Calculated properties

At the r²SCAN+rVV10 level, hexagonal Ni₃Cs₂S₄ (space group P6₃/mmc) shows a B0 of 32 GPa.
At the r²SCAN level, tetragonal ZnLa₂O₂ (space group I4/mmm) shows a B0 of 57 GPa.
At the r²SCAN+U level, tetragonal SnPtCoO₆ (space group P4₂nm) shows a B0 of 218 GPa.
At the r²SCAN+rVV10 level, monoclinic InAsTe₃ (space group C2/m) shows a B0 of 28 GPa.
At the r²SCAN level, triclinic AlGa₂Zn₆ (space group P1̄) shows a B0 of 79 GPa.
At the r²SCAN level, orthorhombic GaPd₆Fe₂ (space group Fmmm) shows a B0 of 171 GPa.
According to r²SCAN, cubic PtRh₇ (space group Fm3̄m) has a B0 of 282 GPa.
In the lab, Ag2Te (monoclinic beta-Ag2Te, P21/c) shows a bulk modulus of 66.48 GPa (powder, 300 K, high-pressure XRD). At the r²SCAN level, orthorhombic Ag₂Te (silver telluride) (space group P2₁2₁2₁) shows a B0 of 51 GPa.